{"compound": "tetragonal ZrSc4N4", "space_group": "I4/m, no. 87", "method": "DFT (r2SCAN)", "B0 [GPa]": 177}
{"compound": "monoclinic NbTa5C6", "space_group": "C2/m, no. 12", "method": "DFT (r2SCAN)", "interband part of Im ε(ω) at a photon energy of 3 eV": 6.1, "interband part of Im ε(ω) at a photon energy of 5 eV": 14}
{"compound": "HfRhPtGa", "space_group": "I-4m2", "method": "DFT (r2SCAN)", "C_abs/V of a small sphere in water (400–700 nm) [μm²/μm³]": 10, "C_abs/V of a small sphere in water (700–1350 nm) [μm²/μm³]": 3.6}
{"compound": "cubic Zn2HfMg", "space_group": "Fm-3m, no. 225", "method": "HSE12", "density of states within about 0.2 eV of the Fermi energy [states/eV per atom]": 0.231, "average vF [10⁵ m/s]": 7.513, "arithmetic mean of the Voigt and Reuss shear moduli [GPa]": 53.75, "isotropic Young's modulus in the Voigt–Reuss–Hill (VRH) scheme [GPa]": 133.7, "C11 [GPa]": 134.7, "C12 [GPa]": 63.13}
{"compound": "hexagonal TaScN2", "space_group": "P63/mmc, no. 194", "method": "DFT (r2SCAN)", "remark": "only rough, in a semimetal", "ratio of the second-largest to the largest principal plasma energy": 1}
{"compound": "tetragonal InPd5Ca2Ge2", "space_group": "P4/mbm, no. 127", "method": "DFT (r2SCAN)", "avg. Bader charge (Ca) [e]": 1.40, "avg. Bader charge (Pd) [e]": -0.66, "avg. Bader charge (In) [e]": 0.48, "avg. Bader charge (Ge) [e]": 0.00}
{"compound": "wolframite-type MoNiO4", "system": "uniaxial [100] strain of +2.4%, laterally clamped", "method": "r²SCAN+rVV10", "remark": "not the ground state", "calculated band gap [eV]": 1.60, "lab value": "unstrained MoNiO4 (P2/c): band gap 1.7 eV (polycrystal, 295 K, optical reflectance edge)"}
{"compound": "tetragonal CuPd3Fe2", "space_group": "P4/mmm, no. 123", "method": "DFT (r2SCAN)", "remark": "metallic, and in good metals electrons carry most of the heat", "bulk/shear modulus ratio": 2.96, "vl [km s⁻¹]": 5.02, "shear wave velocity [km s⁻¹]": 2.42, "Debye sound velocity vD [km s⁻¹]": 2.72, "Debye temperature [K]": 340, "κ_min [W/(m·K)]": 0.96}
{"compound": "Y3Zn4Sn2", "space_group": "C2/m", "method": "DFT (r2SCAN)", "Bader volume averaged over Y sites [Å^3]": 16.9, "Bader volume averaged over Zn sites [Å^3]": 20.4, "Bader volume averaged over Sn sites [Å^3]": 32.8}
{"compound": "monoclinic BaSiS3", "space_group": "C2/c, no. 15", "system": "for T = 300 K", "method": "r²SCAN+rVV10", "frequency below which phonons contribute 50% of κL in 100 nm grains [1/cm]": 32, "frequency below which phonons contribute 90% of κL in 100 nm grains [1/cm]": 74}
{"compound": "Cu2InGaTe4", "space_group": "Amm2", "method": "DFT (r2SCAN)", "E − E(I-42m ordering) [meV per atom]": 9.380}
{"compound": "orthorhombic Bi2ZnCs4", "space_group": "C2221, no. 20", "method": "r²SCAN+rVV10", "V/N [Å3/atom]": 48.9}
{"compound": "hexagonal Ru3LaB2", "space_group": "P6/mmm, no. 191", "method": "DFT (r2SCAN)", "combined compliance S11 + S12 (0 K) [1/TPa]": 2.37, "S13 at 0 K [1/TPa]": -0.90, "S33 at 0 K [1/TPa]": 3.49}
{"compound": "trigonal ScYLa", "space_group": "P3m1, no. 156", "method": "DFT (r2SCAN)", "electron count per formula unit in the interstitial region": 0.07}
{"compound": "perovskite CrScO3", "system": "for T = 600 K", "method": "r²SCAN+U", "frequency below which phonons contribute 50% of κL in 100 nm grains [1/cm]": 115, "frequency below which phonons contribute 90% of κL in 100 nm grains [1/cm]": 416}
{"compound": "orthorhombic AgPdLa2", "space_group": "Amm2, no. 38", "method": "DFT (r2SCAN)", "reflectance at 450 nm [%]": 41, "reflectance at 550 nm [%]": 47, "reflectance at 633 nm [%]": 50, "reflectance at 650 nm [%]": 51}